[LAK] Mo [Im-3m]: average volume per atom = 16 Å³/atom [experiment: volume = 15.58 Å³/atom (diffraction)]
[r2SCAN+rVV10] Pd4Te3 [R-3m]: average volume per atom = 20 Å³/atom
[DFT (r2SCAN)] BeO4Te [I-4, tetragonal]: average volume per atom = 15 Å³/atom
[SCAN] β-AlNi: average volume per atom = 12 Å³/atom [experiment: volume = 11.96 Å³/atom (diffraction)]
[PET-OMAD-S (machine-learned potential)] CNZr2 [P4/mmm, tetragonal]: average volume per atom = 12 Å³/atom
[DFT (PBEsol)] Tl [P63/mmc]: average volume per atom = 29 Å³/atom [experiment: volume = 28.57 Å³/atom (297 K, diffraction)]
[HSE06+D3] P2Se6Zn2 [R-3, rhombohedral]: average volume per atom = 22 Å³/atom
[DFT (PBEsol)] lonsdaleite Si, +1.5% biaxial strain parallel to (10-10): average volume per atom = 20 Å³/atom [experiment: unstrained Si (Fd-3m): volume = 20.02 Å³/atom (diffraction)]
[DFT (r2SCAN)] B2 ZrRu [Pm-3m], at 2 GPa: average volume per atom = 17 Å³/atom [experiment: ZrRu (Pm-3m) at ambient pressure: volume = 17.21 Å³/atom (diffraction)]
[r2SCAN+rVV10] F6HfOSn2 [P-1, triclinic]: average volume per atom = 17 Å³/atom
[DFT (r2SCAN)] Al2MgPt [Fm-3m, cubic]: average volume per atom = 15 Å³/atom
[PBE+D3] AlSb [F-43m], +3% biaxial strain in the (110) plane: average volume per atom = 31 Å³/atom [experiment: unstrained AlSb (F-43m): volume = 28.86 Å³/atom (diffraction)]